Simulation summary

half-Heusler LiZnAs [F-43m], at 8 GPa | r²SCAN+rVV10 | volume: 15 Å³/atom
LiV2O6H [P2/c] | r²SCAN+rVV10 | volume: 10 Å³/atom
ordered Cs0.5Rb0.5H [R-3m] | revTPSS (remark: doubtful) | hole mass (harmonic mean over directions): 0.793 m_e
zinc gallium tin phosphide (ZnGaSnP3) [Cm] | hybrid DFT (HSE06) | formation energy: -0.3 eV/atom
bismuth orthotantalate (BiTaO4) [C2/c] | r²SCAN+rVV10 | formation energy: -2.5 eV/atom
La-Ni-Zn-Pb compound La2NiZnPb2 [P3m1] | DFT (r2SCAN) | formation energy: -0.6 eV/atom
barium lutetium niobium oxide (Ba2LuNbO6) [I4/m] | DFT (r2SCAN) | volume: 15 Å³/atom
manganese nickel arsenide (MnNiAs) [Pnma], double counting: fixed, kelvin: 600 | PBEsol+DMFT at 600 K with a fixed double counting, paramagnetic | paramagnet's gap by DMFT: 0.0 eV | paramagnet's largest lasting local moment along one axis by DMFT: 3.7 μB | largest instantaneous local moment along one axis by DMFT: 3.80 μB
manganese monoxide (MnO) [I-4m2] | DFT-PBE | volume: 13 Å³/atom [experiment: MnO (Fm-3m): volume = 10.96 Å³/atom (diffraction)]
barium zirconium telluride (BaZrTe3) [Pnma], temperature: 300 | Boltzmann equation in r²SCAN | mean lattice thermal conductivity at 300 K by the Boltzmann equation in r2SCAN: 1.04 W/(m K)
Al(OH)F2·H2O [Cmc21] | r²SCAN+rVV10 | density: 2.51 g/cm³ | energy above competing phases: 12 meV/atom | cohesive energy: 4.54 eV/atom
O3-NaScO2 | GLLB-SC | calculated smallest direct gap: 7.897 eV